{"formula": "CaMnO3", "sg": "I4/mcm, #140", "xc": "HSE06 hybrid DFT", "calculated bandgap energy [eV]": 2.1, "measured": "CaMnO3 (Pnma): optical gap = 1.55 eV (at room temperature, from the onset of optical conductivity)"}